First-principles data

r2SCAN run on SrAsO3 (P1) finished: energy above hull = 68 meV/atom, cohesive energy = 4.90 eV/atom, density = 4.16 g/cm³
HSE06+D3(BJ) run on CdI2-type HfS₂, -3% [112̄0] uniaxial strain finished: computed band gap = 1.58 eV [experimental value: unstrained HfS2 (1T, CdI2-type, P-3m1): band gap 1.99 eV (300 K, optical absorption)]
PBEsol run on Pd₂InAl (P6₃/mmc, #194) finished: energy of formation = -0.67 eV per atom
r2SCAN run on Cr₂Ga₃Si (C2, #5) finished: volume = 14.6 Å³ per atom